Calculated properties

With Boltzmann equation in PET-OMat, on a structure that the potential relaxed and DFT didn't, we obtain for Mg₅Ni₈O₁₃ in P3, no. 143 (temperature: 300) (remark: without scattering by spins) an orientationally averaged κ_ph at T = 300 K from the BTE with MLIP force constants of 10.22 W m-1 K-1, a lattice contribution to the thermal conductivity at 300 K, maximum over all directions (Boltzmann transport, machine-learnt potential) of 12.88 W m-1 K-1, a Boltzmann-transport lattice thermal conductivity κ_l along the poorest-conducting direction at 300 K from a machine-learned force field of 8.89 W m-1 K-1, a κ_L anisotropy (max/min) at 300 K from the phonon BTE with an ML potential of 1.45, an orientation-averaged phonon thermal conductivity at 300 K excluding phonon-isotope scattering (BTE with MLIP force constants) of 10.31 W m-1 K-1 and a lattice thermal conductivity κ_a at 300 K (Boltzmann transport, ML potential) of 8.89 W m-1 K-1.
With r²SCAN, we obtain for SrNi₂Zn in R3m, no. 160 a perceptual lightness L* of 76, an a* (CIELAB colour) of 0.00, a CIE b* of -6 and a chroma (C*_ab) of 6.
Calculations on Cs3Ag(PO4)2 in C2/m with r²SCAN yield a mean net atomic charge of Cs from Bader analysis of 0.90 e, a mean net atomic charge of Ag from Bader analysis of 1.24 e, a mean net atomic charge of P from Bader analysis of 3.83 e and a mean net atomic charge of O from Bader analysis of -1.45 e.
Calculations on Bi2O3 in R-3c with r²SCAN (remark: elastically unstable) yield an elastic tensor component C11 of 93.5 GPa, an elastic tensor component C12 of 112 GPa, an elastic tensor component C13 of 28.9 GPa, an elastic tensor component C33 of 90.9 GPa, an elastic tensor component C44 of 24.6 GPa and an elastic tensor component C14 of 9.2 GPa.
Calculations on RhSnS₃ in P2₁/m, no. 11 with r²SCAN+rVV10 yield a rhodium 4d occupation number per atom of 7.9, a centroid of the occupied Rh 4d PDOS (E_F = 0) of -2.95 eV, a tin 5s occupation number per atom of 1.5, a centroid of the occupied Sn 5s PDOS (E_F = 0) of -6.97 eV, a tin 5p occupation number per atom of 1.9 and a sulfur 3p occupation number per atom of 4.4.
With r²SCAN, we obtain for ZrAlGe in Cmcm, no. 63 a N_4d(E_F) of Zr in states/(eV·Zr atom) of 0.79, a N_3p(E_F) of Al in states/(eV·Al atom) of 0.29, a N_4s(E_F) of Ge in states/(eV·Ge atom) of 0.036 and a N_4p(E_F) of Ge in states/(eV·Ge atom) of 0.086.
With HSE06, we obtain for YAu₂Si₂ in I4/mmm, no. 139 a lowest Γ-point phonon frequency excluding acoustic modes (imaginary reported as negative) of 51.26 1/cm.
Calculations on CaAg2Zn2 in I4/mmm with r²SCAN yield a distance between nearest zinc atoms of 2.44 Å, a shortest Ag–Zn distance of 2.63 Å and a shortest Ca–Zn distance of 3.24 Å.
Calculations on hole-type charge carriers in Mg₂AsPO₇ in Cm, no. 8 with HSE06 + SOC yield a maximum PF/τ at 300 K of 8.9 ×10¹⁰ W/(m K² s), a maximum PF/τ at 600 K of 14 ×10¹⁰ W/(m K² s) and a maximum PF/τ at 900 K of 16 ×10¹⁰ W/(m K² s).
With HSE06 + SOC, we obtain for electrons in Ca(HF2)2 in Fddd a thermopower S with 1e+18 carriers/cm³ at 300 K of -422 μV/K, a thermopower S with 1e+19 carriers/cm³ at 300 K of -229 μV/K and a thermopower S with 1e+20 carriers/cm³ at 300 K of -77 μV/K.
With r²SCAN+U, we obtain for TlCuAsO₄ in C2/c, no. 15 a main component V_zz of the EFG tensor at Tl of -12.1 ×10²¹ V/m², a quadrupole asymmetry parameter for thallium of 0.50, a main component V_zz of the EFG tensor at Cu of -8.74 ×10²¹ V/m², a quadrupole asymmetry parameter for copper of 0.27, an absolute value of eQV_zz/h at the copper nucleus of 46.5 MHz and a highest Cu NQR frequency of 23.5 MHz.
Experimentally, CrPt3 (Pm-3m) has a net moment of 0.63 μB/atom (from the magnetisation, on an annealed alloy). Calculations on L12 CrPt3 in Pm-3m with vdW-DF-cx yield a total magnetic moment per atom of 0.68 μB/atom.
Calculations on K₂GeSi₃O₉ in P6₃/m, no. 176 with r²SCAN yield an in-plane electron effective mass m*_ab of 0.50 m_e and an effective mass of electrons along the crystallographic c axis of 0.43 m_e.
Calculations on Sr3SnS in Pm-3m with vdW-DF2 yield a computed energy band gap of 0.00 eV.
With optPBE-vdW, we obtain for MoRuIrO₆ in P3m1, no. 156 a total magnetic moment per atom of 0.21 μB/atom.
With r²SCAN + SOC, we obtain for WFe₁₄Si in Cmmm, no. 65 a Si orbital magnetic moment (spin quantization axis along b) of 0.004 μB.